compound & symmetry & case & method & remark & result & measured \\
\hline
SnCrRbS₄ & Pm, #6 & - & r²SCAN+rVV10 & - & energy separation to the next band at the valence band maximum 0.18 eV; smallest vertical gap to the next band up among states near the conduction band edge 0.93 eV; minimum energy spacing between the highest and second-highest valence bands near the band edge 0.05 eV & - \\
Bi2CdS4 & C2/m & - & r²SCAN+rVV10 & - & total magnetic moment per atom 0.00 μB/atom & - \\
NbKO₂ & P6₃/mmc, #194 & - & DFT (r2SCAN) & - & calculated Kane energy EP of the lowest direct interband transition 2.97 eV & - \\
Al₃Li₂Cs₂Cl₁₃ & P1, #1 & - & r²SCAN+rVV10 & - & total magnetic moment per atom 0.00 μB/atom & - \\
AuCu3-type Sn₃La & - & - & the RPA on formation and cohesion (on PBEsol's orbitals) & from white Sn & RPA formation energy -0.61 eV/atom & formation enthalpy -243 kJ/mol (by direct calorimetry) \\
AlGaSb₂ & C222, #21 & - & SevenNet-l3i5 (machine-learned potential) & without LO-TO splitting & top zone-centre optical mode 211 cm-1 & - \\
ZnCsSb₂ & P2₁/c, #14 & - & DFT (r2SCAN) & - & enthalpy of formation -0.35 eV/atom & - \\
Y3Th12P16 & Im-3m & - & DFT (r2SCAN) & - & volumetric mass density 7.38 g/cm³; cohesive energy 6.14 eV/atom; density of states at the Fermi energy 0.353 per eV per atom & - \\
ScSbSTe₂ & - & free-standing 2D crystal & DFT (LDA) & doubtful & CBM depth below vacuum 4.50 eV & - \\
Sr₂NCl & R3̄m, #166 & C incorporated on the N sublattice, 1 in 7 & HSE06@PBE & - & calculated highest occupied to lowest unoccupied eigenvalue gap 1.384 eV; total magnetic moment per cell 1 μ_B; largest single-site spin moment (m_max) 0.197 μ_B & - \\
Mn₂LiO₄ & Pm, #6 & - & r²SCAN+U & the magnetic order is undecided & maximum local magnetic moment 3.34 μ_B; spontaneous magnetization 1.20 T; energetic preference for ferromagnetism over the lowest-lying alternative ordering 1 meV per magnetic atom & - \\
rock-salt BaTe & Fm-3m & temperature: 300, bands: hse06, carriers: electrons, doping: 19 & r²SCAN's bands fitted to HSE06's (with spin-orbit coupling) & - & energy gap Eg of the band structure used, at the HSE06+SOC level 2.01 eV & - \\
GaKGe & P6₃/mmc, #194 & - & r²SCAN+rVV10 & - & wavenumber of the softest optical phonon 44 cm-1; frequency of the highest optical mode at the Γ point (LO–TO splitting included) 289 cm-1; in-phase vibration frequency of K and its periodic replicas 106.3 cm-1 & - \\
SrPF₆Cl & Pnma, #62 & - & DFT (r2SCAN) & - & volumetric mass density 3.29 g/cm³; decomposition energy ΔEd (compound minus competing phases) -37 meV/atom; cohesive energy 4.41 eV/atom & - \\
GaCsS₂ & I4̄2d, #122 & - & DFT (PBE) & - & enthalpy of formation -1.00 eV/atom & - \\
GaAlBr2Cl2 & Fmm2 & - & r²SCAN+D4 & - & enthalpy of formation -1.27 eV/atom & - \\
RhRu₅ & R32, #155 & - & DFT (PBEsol) & - & phonon-induced electrical resistivity parallel to the basal plane at 300 K 10.01 μΩ·cm; ρc (phonon-limited, 300 K) 7.220 μΩ·cm; e-ph coupling constant 0.426; electron MFP at 300 K 7.639 nm & - \\
SnI₂Cl₆ & I4/m, #87 & element: Sn & r²SCAN, calibrated & - & ¹¹⁹Sn isomer shift 0.97 mm/s & - \\
Ti₂RbO₂F₅ & Pmm2, #25 & - & DFT (r2SCAN) & - & atomic volume 15.2 Å3/atom & - \\
KPt2P2 & I4/mmm & substrate: MgO(001) & DFT (r2SCAN) & - & lattice mismatch strain with the MgO(001) substrate at the best simple match 0.5 %; lattice mismatch strain on MgO(001) (best symmetry-preserving match) 0.5 %; minimum matching area on MgO(001) within 2% lattice mismatch 18 Å² & - \\
NaCl-type CsBr & - & - & DFT (r2SCAN) & - & atomic volume 49.0 Å3/atom & - \\
SnKSb & P6₃mc, #186 & - & PET-OMAD-S (machine-learned potential) & without LO-TO splitting & top zone-centre optical mode 169 cm-1 & - \\
GaAlO3 & R-3 & - & hybrid DFT (HSE06) & - & calculated lowest direct bandgap 6.18 eV & GaAlO3 (alloy, R-3c): band gap 6.45 eV (film, XPS energy-loss onset) \\
Zn₂SSe & P3m1, #156 & +3% biaxial strain in the (0001) plane & SevenNet-0 (machine-learned potential) & - & atomic volume 22.8 Å3/atom & - \\